How well do first-principles methods describe beta-UO2(SO4)?

Formation energy: calculated: r²SCAN -2.368 eV/atom | measured: -1845.6 kJ/mol, or -2.391 eV/atom (formation enthalpy, β, 298.15 K, solution calorimetry); -1845.1 kJ/mol, or -2.3904 eV/atom (formation enthalpy, β, 298.15 K, solution calorimetry)
Volume: calculated: r²SCAN 15.53 Å³/atom | measured: 15.08 Å³/atom (diffraction)